Compound	Space group	System	Theory	Result	experimental value
SbN	C2/m	-	HSE06+D3(BJ)	computed Eg 1.7 eV	-
monoclinic Sb5Se5S2	C2/m	-	GGA-PBEsol	smallest interatomic separation 2.650 angstrom	-
monoclinic Fe4ZnGe	C2/m	-	r²SCAN	net spin moment 1.7 Bohr magnetons per atom	-
orthorhombic Hg3STe2	Imm2	-	PET-MAD-S 1.6 (machine-learned potential)	enthalpy of formation -0.2 eV atom⁻¹	-
TlTiTaO5	Pnma	-	HSE06+D3	computed direct gap Eg^dir 4.16 eV; computed energy gap including spin-orbit interaction 4.14 eV; crystal density 7.25 g/cm3; energy relative to competing phases 9 meV per atom	-
RbAu(110) deposited on BaSe3(100)	-	-	r²SCAN+rVV10 with HSE06 band edges	Ev(RbAu) - Ev(BaSe3) 0.543 eV; Ec(RbAu) - Ec(BaSe3) -1.13 eV	-
tetragonal Zn3P2S8	P-4n2	on the r2SCAN structure	PBEsol-1/2	computed direct gap Eg^dir 3.12 eV	band gap = 3.12 eV (optical)
tetragonal HfNbCu	P4/nmm	-	r²SCAN	D(EF) with spin-orbit interaction 0.78 per eV per atom; E_coh (SOC) 5.52 eV atom⁻¹	-